Crystal; Symmetry; System; measured; Method; Remark; Result
PbCuLa; P63mc; -; -; r²SCAN; -; "density 8.91 g/cm³; cohesive energy 4.08 eV/atom; states at Fermi level 0.102 per eV per atom"
ZrNa2F6; P-31m; -; -; r²SCAN; without LO-TO splitting; top optical phonon 577 cm⁻¹
Be3Cr2B; P63/mmc; -; -; r²SCAN; -; "largest atomic moment 1.21 μB; magnetisation 0.00 T; size of the spin polarisation at Fermi level 0.0 %; lead of parallel spins over the best other order -12 meV per magnetic atom"
BiSm2; I4/mmm; -; -; the free ion's multiplets; -; free f ion's effective moment at 300 K 1.6 μB
Be2GeSe4; I-4; -; -; r²SCAN; -; "Fröhlich coupling α of the electrons 0.43; binding of the electrons' large polaron 19.1 meV; Fröhlich coupling α of the holes 0.51; binding of the holes' large polaron 22.8 meV; electronic permittivity behind the polarons 6.97; static permittivity behind the polarons 9.3"
Cr2GeSe4; C2/m; -; -; r²SCAN+rVV10; -; energy of formation -0.61 eV per atom
Ba2N; R-3m; -2.4% biaxial strain in the (0001) plane; -; PBEsol; -; "resistivity times mean free path, ρλ (in the basal plane) 18.53 10⁻¹⁶ Ω m²; resistivity times mean free path, ρλ (along c) 100.6 10⁻¹⁶ Ω m²; energy relative to the unstrained cell 7.228 meV/atom; mean in-plane stress, positive in tension -1.587 GPa"
cubic BAs; -; -; shear modulus 128 GPa (zinc blende, single crystal, from measured elastic constants), Young's modulus 388 GPa (cubic, single crystal), C11 291 GPa (single crystal, 295 K, picosecond interferometry), C12 79.5 GPa (cubic, single crystal, 298 K), C44 173 GPa (single crystal, 295 K, picosecond interferometry); PBEsol; -; "shear modulus (Hill average) 127.8 GPa; Young's modulus (Hill average) 294.3 GPa; elastic constant C11 276.6 GPa; elastic constant C12 72.90 GPa; elastic constant C44 148.7 GPa"
BiSrCsO3; P3; -; -; r²SCAN; -; volume 22.7 Å³ per atom
Ge7Sb2Se10; Cm; -; -; r²SCAN+rVV10; -; exfoliation energy 19.9 meV/Å²
cristobalite-type BPO4; -; -; density 2.76 g/cm³ (high-cristobalite type, flotation); r²SCAN; -; "density 2.79 g/cm³; energy above competing phases -185 meV/atom; cohesive energy 5.97 eV/atom"
ZrHfN2; P4/mmm; -; -; r²SCAN; without LO-TO splitting; top optical phonon 509 cm⁻¹
SnSi5; I-4m2; +3% biaxial strain in the (001) plane, other dimensions held; -; PBEsol; doubtful: the gap is so narrow that the bands may be inverted; mean electron mass 0.29 electron masses
LiI; Fm-3m; -; band gap 5.9 eV; PBE0@PBE; -; calculated smallest direct gap 6.185 eV
TaP; P-6m2; -; TaP (I41md): highest zone-centre phonon 411 cm⁻¹ (single crystal, Raman at room temperature); PET-OMAD-S (machine-learned potential); without LO-TO splitting; top optical phonon 372 cm⁻¹
BaTiS3; Cmc21; -; -; r²SCAN; -; "density 4.00 g/cm³; energy above competing phases -12 meV/atom; cohesive energy 5.06 eV/atom"
AlInP2; P-4m2; +2.4% biaxial strain in the (100) plane; -; PBE; -; hole mass (harmonic mean over directions) 0.244 m_e
V2UO8; Cmm2; -; V2UO8 (orthorhombic, Pnma): density 4.43 g/cm³ (experimental density); r²SCAN; -; "density 5.48 g/cm³; energy above competing phases 69 meV/atom; cohesive energy 6.12 eV/atom"
AlGa5P6; Pm; -; -; RPBE; -; hole mass (harmonic mean over directions) 0.245 m_e
ICl3; P-1; -; -; HSE06; -; calculated least direct gap 2.57 eV
TiIrAl2; I-4m2; -; -; PBEsol; -; "density 8.401 g/cm³; mean distance to the nearest neighbour 2.735 Å; lattice constant a 3.885 Å; lattice constant c 7.701 Å; mean distance from the Ir site to its 12 nearest neighbours 2.739 Å"
Pd2ThBaP2; P63/mmc; -; -; r²SCAN; only rough, in a semimetal; ratio of the second-greatest to the greatest of the three principal plasma energies 1
NiRuHfSi2; I-4m2; -; -; PBEsol; -; volume 14.1 Å³ per atom
FeNa5O4; Pmmn; -; -; r²SCAN; -; "density 2.77 g/cm³; energy above competing phases 1 meV/atom; cohesive energy 3.72 eV/atom"